Simulation summary

compound & symmetry & case & theory & remark & result & experiment \\
\hline
MgSn$_3$O$_4$ & #107 & applied [110]–[001] shear of +3.6% & r²SCAN+rVV10 & - & computed energy gap 1.06 eV & - \\
Cu$_3$TaTeSe$_2$S & #8 & - & r2SCAN meta-GGA & - & Cu 3d electron count per atom (filled states) 9.7; centre of gravity of the occupied Cu 3d states with respect to the top of the valence band -2.31 eV; Ta 5d electron count per atom (filled states) 4.0; centre of gravity of the occupied Ta 5d states with respect to the top of the valence band -3.33 eV; Te 5s electron count per atom (filled states) 1.8; centre of gravity of the occupied Te 5s states with respect to the top of the valence band -11.27 eV & - \\
EuB$_2$S$_4$ & #14 & - & r2SCAN meta-GGA & - & ratio of bulk to shear moduli (K/G) 1.82; compressional wave velocity 4.83 km/s; speed of sound (transverse waves) 2.72 km/s; mean sound speed 3.03 km/s; Θ$_D$ 341 K; minimum lattice contribution to the thermal conductivity 0.82 W m⁻¹ K⁻¹ & - \\
Hg$_3$S$_2$Se & #160 & - & HSE06 hybrid DFT & doubtful: it includes the strain energy of another functional's geometry & formation enthalpy -0.26 eV atom⁻¹ & - \\
C$_{22}$H$_{24}$S$_2$ & #2 & at 1.5 gigapascals & r²SCAN+D4 & - & cell volume per atom 8.3 Å3/atom & C22H24S2 (P-1) at ambient pressure: volume 9.79 Å³/atom (300 K, diffraction) \\
SrRuP & #129 & biaxially strained by -2.4% in the (001) plane & r2SCAN meta-GGA & - & lattice strain perpendicular to the (001) planes 1.878 % & - \\
SbCl$_3$F$_2$ & #79 & - & r²SCAN+rVV10 & - & distance to the convex hull 5 meV atom⁻¹; cohesive energy 2.96 eV atom⁻¹; density 3.07 g/cc; formation energy with SOC -1.533 eV atom⁻¹ & - \\
CdBeTe$_2$ & #115 & - & r²SCAN+rVV10 and r²SCAN & - & wavenumber ν̃ of the most intense IR line 375 cm-1; intensity of the strongest infrared line 831 km/mol; summed IR intensity ΣI_IR 1212 km/mol; frequency of the highest polar LO mode 459 cm-1 & - \\